DFT results

Calculations on Heusler DyAg2In with r2SCAN yield an interband ε2 at 3 eV of 11 and an interband ε2 at 5 eV of 7.2.
With GAM, we obtain for InGa5BSb7 [#160] a volume of 30.5 Å³/atom.
With r2SCAN + SOC, we obtain for NbV2Al2 [#12] an orbital magnetic moment of vanadium with spins along the b axis of -0.009 Bohr magnetons.
Calculations on Ra2GdAg5S6 [#12] with r2SCAN yield a mean Bader basin volume V_Bader of Ag of 20.1 Å3, a mean Bader basin volume V_Bader of Ra of 29.7 Å3, a mean Bader basin volume V_Bader of Gd of 17.0 Å3 and a mean Bader basin volume V_Bader of S of 26.8 Å3.
Calculations on ordered RuGa0.5Al0.5 [#123] with r2SCAN yield an interband ε2 at 0.5 eV of 27, an interband ε2 at 0.75 eV of 7.9, an interband ε2 at 1 eV of 4.2, an interband ε2 at 1.25 eV of 2.3, an interband ε2 at 1.5 eV of 1.5 and an interband ε2 at 2 eV of 2.9.
With r2SCAN, we obtain for Y6IrGe2 [P-62m] a Ge 4p electron count per atom (filled states) of 3.3 and an occupied Ge 4p band center relative to the Fermi level of -2.20 eV.
Calculations on Mg2Pd3Ag [#164] with r2SCAN yield a N(EF) of 0.29 per eV per atom.
With HSE06, we obtain for RhSF [#12] a computed smallest direct band-gap energy Eg,dir of 2.15 eV.
Calculations on ordered Mg0.2Zn0.8Te [#82] with r2SCAN yield a computed electronic band gap of 2.02 eV.
Calculations on tetragonal barium molybdate(VI) with r2SCAN yield a volume of 16.7 Å³/atom. Experimentally, BaMoO4 (I41/a) has a volume of 16.67 Å³/atom (298 K, diffraction).
With r2SCAN, we obtain for B2 ScIr(100) surface [#221] (terminated by half a layer of Sc over Ir) a work function Φ of 2.48 eV.
Calculations on MgYScAl(110) surface [#216] (t_film = 5.0 Å) with LDA yield a work function Φ of 3.08 eV.